DFT results

* SrNi4C2 (space group Cmmm): r²SCAN C_abs/V of a small sphere in water (400–700 nm) 17 μm²/μm³, C_abs/V of a small sphere in water (700–1350 nm) 6.4 μm²/μm³
* Ti2Cd (space group C2/m): r²SCAN volume per atom 18.2 A^3/atom [experiment: Ti2Cd (I4/mmm): volume 18.36 Å³/atom (diffraction)]
* NbW (space group Cmmm), at 10 GPa: PBEsol+DMFT largest persistent d-electron local moment in the paramagnet 0.000 μ_B, maximum equal-time d-shell moment 1.705 μ_B, quasiparticle mass renormalisation 1.042
* GeSb4Se4 (space group P-3m1): r2SCAN+rVV10 electronic DOS at the Fermi energy 0.014 per eV per atom